Simulation summary

[r2SCAN meta-GGA] SiAlON glass (34.4 at.% Si, 6.1 at.% Al, 22.6 at.% O and 36.9 at.% N) (remark: a learned potential made the glass): static dielectric constant = 7.079
[r2SCAN meta-GGA] samarium gadolinium aluminum oxide SmGd3Al4O12 in Pm: bulk modulus = 202 GPa
[r²SCAN with HSE06 band edges] Nb2O2(SO4)3 in Pna2_1, substitutional titanium impurity at the niobium site, position 4a, x/a = 0.12, y/b = 0.62, z/c = 0.05: zero-phonon line for electron capture in charge state 0 = 3.19 eV, lattice relaxation energy for electron capture by the 0 charge state = 1.80 eV, avg. phonon energy (e⁻ capture at q = 0) = 85 meV, S (Huang–Rhys, lower bound) for e⁻ capture at q = 0 = 21.1, configuration-coordinate crossing-point barrier for electron capture by the 0 charge state = 0.27 eV, peak emission energy E_em for electron capture at charge 0 (if radiative) = 1.39 eV
[r2SCAN meta-GGA] Ca3Y5S8 in R-3m: Re ε_r at 633 nm wavelength = -3.0, imaginary part of the dielectric function at 633 nm = 1.3
[DFT (PBEsol)] Be2SnGeP4 in I-4, (100) surface plane, 13.2 Å thick film (remark: doubtful: the cells may differ in a second way, such as a distortion that only some of them made, so their differences needn't come from the stated change): surface energy γ = 1.09 J/m^2
[HSE06 hybrid DFT] Ca3MgZn2N2As2 in Pm: calculated energy gap = 1.22 eV
[r2SCAN meta-GGA] RbPd2O3 in R-3m, at 300 K: median speed of heat-carrying phonons along the lowest-κ direction = 1.7 km/s, κ-weighted median phonon lifetime for transport along the least conductive direction = 16 ps
[r2SCAN meta-GGA] ZrIrPtZn intermetallic in I-4m2: ε_2 at 3 eV excluding the intraband (Drude) term = 18, ε_2 at 5 eV excluding the intraband (Drude) term = 12
[r2SCAN meta-GGA] Mg6Zn5Ga in Cmmm: ⟨V_Bader⟩(Mg) = 6.4 Å^3, ⟨V_Bader⟩(Zn) = 28.2 Å^3, ⟨V_Bader⟩(Ga) = 31.3 Å^3
[r2SCAN meta-GGA] aluminum silicide Al5Si in Cmmm: wavelength at the reflectance minimum = 670 nm, reflectivity at the bottom of the spectral dip = 82 %
[r²SCAN + spin-orbit coupling] ZnAlON in Pca2_1, electron carriers: maximum PF/τ at 300 K = 2.2 ×10¹⁰ W/(m K² s), maximum PF/τ at 600 K = 6.0 ×10¹⁰ W/(m K² s), maximum PF/τ at 900 K = 11 ×10¹⁰ W/(m K² s)
[HSE06 hybrid DFT] Sn6S2Se3Te in P2/m, using the Pb6S2Se3Te cell parameters: calculated energy gap = 0.00 eV
[r2SCAN meta-GGA] Y2Pd12Ga7 intermetallic in P-3: ⟨V_Bader⟩(Y) = 15.8 Å^3, ⟨V_Bader⟩(Pd) = 18.6 Å^3, ⟨V_Bader⟩(Ga) = 13.3 Å^3
[r²SCAN+U] barium iron oxide Ba3FeO5 in Pnma: per-atom electron population of the occupied Ba(5p) states = 5.9, barycentre of the filled part of the Ba 5p band referenced to the valence band edge E_v = -11.38 eV, per-atom electron population of the occupied Fe(3d) states = 5.8, barycentre of the filled part of the Fe 3d band referenced to the valence band edge E_v = -5.40 eV, per-atom electron population of the occupied O(2p) states = 5.2, barycentre of the filled part of the O 2p band referenced to the valence band edge E_v = -2.31 eV
[r2SCAN meta-GGA] strontium tin oxide SrSnO3 in Imma, under biaxial strain of +1% in the (100) plane: photon energy at which the absorption coefficient reaches 10 μm⁻¹ = 3.852 eV, reflectivity at 589 nm = 11.77 %, n at 589 nm = 2.045, optical extinction coefficient at a wavelength of 589 nm = 0.000, n at 193 nm = 2.304, optical extinction coefficient at a wavelength of 193 nm = 0.369
[r²SCAN shifted to the HSE06 gap] scandium indium plutonium oxide Sc2InPuO8 in Cmmm: calculated absorption edge offset above E_g = 0.13 eV, energy at which direct absorption first reaches 10 per micrometre = 3.08 eV, α_dir(589 nm) = 0.00 per μm, ideal solar cell efficiency for a 0.5 μm thick absorber with direct absorption only = 8.3 %
[r²SCAN+rVV10 with HSE06 band edges] monoclinic zinc metasilicate (100)/trigonal SrGeTeO6(0001) heterojunction: VBO (film − the substrate) = 1.34 eV, CBO (film − the substrate) = 1.65 eV
[r2SCAN meta-GGA] Fr3Na(O2)4 in I-42m: formation energy relative to the convex hull = 42 meV atom⁻¹, volumetric mass density = 5.00 g/cm³, DFT+SOC formation energy = -0.840 eV atom⁻¹
[r²SCAN + spin-orbit coupling] BaAgAuSiTe4 in C2 (remark: The undoped crystal's own electrons and holes change the coefficient by 10 μV/K or more up to 10¹⁸ per cm³ at 300 K, up to 10¹⁹ at 600 K and up to 10¹⁹ at 900 K, and the second set's often at heavier doping and lower temperature too. Those values hang on the gap, and on giving electrons and holes the same relaxation time. r2SCAN usually makes a gap too narrow. HSE06 gives these bands a gap of 0.44 eV): intrinsic conductivity per unit relaxation time (σ/τ) at T = 300 K = 0.014 ×10¹⁸ per Ω m s, intrinsic conductivity per unit relaxation time (σ/τ) at T = 600 K = 0.41 ×10¹⁸ per Ω m s, intrinsic conductivity per unit relaxation time (σ/τ) at T = 900 K = 1.5 ×10¹⁸ per Ω m s
[rVV10] C3H6N8 in P-1: average volume per atom = 8.5 Å3/atom; vs measured: volume = 8.57 Å³/atom (150 K, diffraction)
[r2SCAN meta-GGA] SrZnIn2 intermetallic in Cmcm: ⟨V_Bader⟩(Sr) = 21.0 Å^3, ⟨V_Bader⟩(Zn) = 21.2 Å^3, ⟨V_Bader⟩(In) = 30.9 Å^3
[r²SCAN+D3(BJ)+SOC] LuLi2Ag3 intermetallic in P-3m1: average DOS within approximately ±0.4 eV of the Fermi level = 0.456 states/eV per atom
[r2SCAN meta-GGA] BaZnOS in Cmcm: ΔE_f = -2.05 eV atom⁻¹
[r²SCAN+U+rVV10] sodium chromium bromide Na5CrBr8 in Cmmm: paramagnetic Curie–Weiss temperature = 1.3 K